First-principles data

Formula  Symmetry  System  observed  Theory  Remark  Result
MoNiB$_{2}$  Pnma, No. 62  -  -  DFT-r2SCAN  -  lattice constant a 5.286 Å; lattice constant b 3.109 Å; lattice constant c 8.983 Å
PtRuO$_{4}$  Cmmm, No. 65  -  -  DFT-r2SCAN  -  states at the Fermi level 0.056 per eV per atom
YCu$_{6}$Zn$_{6}$  Immm, No. 71  -  -  DFT-r2SCAN  -  mean Bader basin volume (Y) 15.0 Å³; mean Bader basin volume (Cu) 13.4 Å³; mean Bader basin volume (Zn) 14.2 Å³
ThSe$_{2}$Cl$_{2}$  C2/m, No. 12  -  -  HSE06+D3(BJ)  -  calculated band gap 1.8 eV
HfTi3S3Se5  Pm  -  -  DFT (LDA)  doubtful: it includes the strain energy of another functional's geometry  formation energy -1.3 eV per atom
SrPtGa$_{2}$Ge  Imm2, No. 44  -  -  DFT-r2SCAN  -  field gradient Vzz (Sr) -0.55 ×10²¹ V/m²; field gradient's asymmetry (Sr) 0.26; quadrupole coupling size (Sr) 4.07 MHz; highest NQR line (Sr) 0.675 MHz; field gradient Vzz (Ge) -2.81 ×10²¹ V/m²; field gradient's asymmetry (Ge) 0.97
CrSb$_{2}$S$_{6}$  C2/m, No. 12  -  -  r2SCAN+rVV10  -  highest phonon frequency 372 cm-1; mean phonon frequency 209 cm-1; Debye temperature of the mean phonon frequency 401 K; widest phonon gap 0 cm-1; zero point energy 38.9 meV/atom; isochoric specific heat at 298 K 0.418 J/(g K)
Hf$_{3}$ZrC$_{2}$N$_{2}$  P4/mmm, No. 123  -  -  MS0  -  density of states within about 0.2 eV of the Fermi level 0.205 states/eV per atom
Zn2Ti2SnO7  Cmcm  -  -  DFT-r2SCAN  -  electrons per atom (filled shells, Zn 3d) 9.9; band centre from the valence band top (filled shells, Zn 3d) -5.27 eV; electrons per atom (filled shells, Ti 3d) 2.1; band centre from the valence band top (filled shells, Ti 3d) -3.82 eV; electrons per atom (filled shells, Sn 5s) 1.7; band centre from the valence band top (filled shells, Sn 5s) -3.76 eV
KGeSb  R3m, No. 160  -  -  SG4  -  lowest optical phonon at the zone centre (negative if imaginary) 83.79 cm⁻¹
AgHBr  Fmmm, No. 69  -  -  DFT-HSE06  -  calculated band gap 3.2 eV
C$_{26}$H$_{34}$N$_{4}$  P$\bar{1}$, No. 2  -  -  SCC-DFTB+LJ (tight binding)  doubtful  mean electron effective mass 8.85 electron masses
Zn2Hg3SeTe4  C2  -  -  DFT-r2SCAN  -  mean distance from Zn to its 4 nearest neighbours 2.612 Å; mean distance from Hg to its 4 nearest neighbours 2.813 Å
RuCo6  R-3  -  -  DFT-r2SCAN  -  net magnetic moment 1.8 μB per atom
V2PtGe  P4/mmm  -  -  r2SCAN+SOC  -  orbital moments (spins along c, V) -0.009 μB; orbital moments (spins along a, V) -0.007 μB
CaLa$_{2}$ZrO$_{6}$  R3, No. 146  -  -  DFT-r2SCAN  -  electron mass (in the ab plane) 9.2 m_e; electron mass (along c) 8.0 m_e
KF  -  Schottky vacancy pair, rock-salt  -  DFT-r2SCAN  -  formation energy (far apart and fully charged) 2.48 eV
Li8Pb3  R-3m  -  -  DFT-r2SCAN  -  unscreened plasma energy of free electrons 4.00 eV; least unscreened plasma energy over polarisations 2.77 eV; lowest plasmon 11.63 eV; plasmonic quality −ε1/ε2 at 633 nm 0.20; sunlight absorbed by an opaque piece 47 %; daylight through a 10 nm film 48 %
Ag2Cu2TiTe4  I-42m  -0.75% biaxial strain in the (001) plane  -  PET-MAD-S 1.6 (machine-learned potential)  -  lowest optical phonon at the zone centre (negative if imaginary) 42.85 cm⁻¹
PbSnZnSe$_{3}$  I4mm, No. 107  -  -  BEEF-vdW  -  density of states within about 0.2 eV of the Fermi level 0.133 states/eV per atom
a-Zn$_{20}$Sn$_{20}$O$_{60}$  -  Ge substituting for Zn, mean of the individual site values  -  DFT-HSE06  this method failed its lab check; a learned potential made the glass; often metastable  transition level above valence band (+2/0) 2.69 eV; transition level below conduction band (+2/0) -0.18 eV
Y$_{3}$RhPt$_{2}$Sn$_{3}$  P$\bar{6}$2m, No. 189  Sn-119 Mossbauer data  -  DFT-r2SCAN  -  isomer shift against CaSnO3 or SnO2 (Sn) 1.64 mm/s; quadrupole splitting (Sn) -0.38 mm/s; field gradient Vzz (Sn) 4.55 ×10²¹ V/m²; field gradient's asymmetry (Sn) 0.30
Cs$_{3}$TaSe$_{4}$  Pnma, No. 62  -  -  r2SCAN+rVV10  -  nearest neighbours (Ta–Se) 2.39 Å; nearest neighbours (Cs–Se) 3.53 Å
rock-salt HgS  Fm-3m  -  HgS (F-43m): volume = 25.05 Å³/atom (diffraction)  r2SCAN+rVV10  -  volume 21 Å³ per atom